{"compound": "C12H16F4O4", "space_group": "P-1", "method": "r2SCAN+rVV10 shifted to the HSE06 gap", "zero-frequency electronic refractive index": 1.56, "optical permittivity ε_opt": 2.43, "n at 589 nm": 1.57, "birefringence Δn at long wavelengths": 0.091, "birefringence at 589 nm": 0.096, "νd": 75}
{"compound": "EuCa2I6", "space_group": "C2/m, No. 12", "method": "r2SCAN+rVV10 shifted to the HSE06 gap", "zero-frequency electronic refractive index": 1.85, "optical permittivity ε_opt": 3.42, "n at 589 nm": 1.89, "birefringence Δn at long wavelengths": 0.032, "birefringence at 589 nm": 0.043, "νd": 25}
{"compound": "K4Cu3H2As4O16", "space_group": "P2_1/c, No. 14", "method": "r2SCAN shifted to the HSE06 gap", "zero-frequency electronic refractive index": 1.69, "optical permittivity ε_opt": 2.85, "n at 589 nm": 1.71, "birefringence Δn at long wavelengths": 0.042, "birefringence at 589 nm": 0.049, "νd": 34}
{"compound": "IrIn2O6", "space_group": "Pnnm, No. 58", "method": "r2SCAN shifted to the HSE06 gap", "zero-frequency electronic refractive index": 2.62, "optical permittivity ε_opt": 6.84, "n at 589 nm": 3.46, "birefringence Δn at long wavelengths": 0.710, "birefringence at 589 nm": 2.343, "direct absorption onset at α = 1 μm⁻¹ [eV]": 1.83}
{"compound": "Bi2Rh2NbLa", "space_group": "Pmn2_1, No. 31", "method": "r2SCAN shifted to the HSE06 gap", "zero-frequency electronic refractive index": 4.35, "optical permittivity ε_opt": 18.9, "n at 589 nm": 5.99, "birefringence Δn at long wavelengths": 0.118, "birefringence at 589 nm": 0.460, "direct absorption onset at α = 1 μm⁻¹ [eV]": 1.28}
{"compound": "IrRhTi2As2", "space_group": "Pm, No. 6", "method": "r2SCAN shifted to the HSE06 gap", "zero-frequency electronic refractive index": 3.86, "optical permittivity ε_opt": 14.9, "n at 589 nm": 4.62, "birefringence Δn at long wavelengths": 0.002, "birefringence at 589 nm": 0.008, "direct absorption onset at α = 1 μm⁻¹ [eV]": 2.17}
{"compound": "C4H9NO", "space_group": "P2_1/c, No. 14", "method": "r2SCAN+rVV10 shifted to the HSE06 gap", "zero-frequency electronic refractive index": 1.57, "optical permittivity ε_opt": 2.45, "n at 589 nm": 1.58, "birefringence Δn at long wavelengths": 0.103, "birefringence at 589 nm": 0.110, "νd": 62}
{"compound": "MoInO4F", "space_group": "C2/m, No. 12", "method": "r2SCAN shifted to the HSE06 gap", "zero-frequency electronic refractive index": 1.79, "optical permittivity ε_opt": 3.21, "n at 589 nm": 1.83, "birefringence Δn at long wavelengths": 0.035, "birefringence at 589 nm": 0.038, "νd": 31}
{"compound": "RhBa3O6", "space_group": "C2/m, No. 12", "method": "r2SCAN shifted to the HSE06 gap", "zero-frequency electronic refractive index": 2.57, "optical permittivity ε_opt": 6.60, "n at 589 nm": 3.14, "birefringence Δn at long wavelengths": 0.122, "birefringence at 589 nm": 0.424, "direct absorption onset at α = 1 μm⁻¹ [eV]": 1.62}
{"compound": "AlInPbCl6", "space_group": "P312, No. 149", "method": "r2SCAN shifted to the HSE06 gap+SOC", "zero-frequency electronic refractive index": 1.94, "optical permittivity ε_opt": 3.75, "n at 589 nm": 2.01, "birefringence Δn at long wavelengths": 0.075, "birefringence at 589 nm": 0.085, "νd": 17}
{"compound": "C11H12ClNO3", "space_group": "P-1, No. 2", "method": "r2SCAN+rVV10 shifted to the HSE06 gap", "zero-frequency electronic refractive index": 1.75, "optical permittivity ε_opt": 3.07, "n at 589 nm": 1.80, "birefringence Δn at long wavelengths": 0.293, "birefringence at 589 nm": 0.362, "νd": 17}
{"compound": "Bi2O2Se", "space_group": "I4/mmm", "lab value": "electronic permittivity = 13.3 (single crystal, in the basal plane, infrared reflectivity fit)", "method": "r2SCAN shifted to the HSE06 gap", "zero-frequency electronic refractive index": 3.19, "optical permittivity ε_opt": 10.2, "n at 589 nm": 3.83, "birefringence Δn at long wavelengths": 0.327, "birefringence at 589 nm": 0.773, "direct absorption onset at α = 1 μm⁻¹ [eV]": 2.15}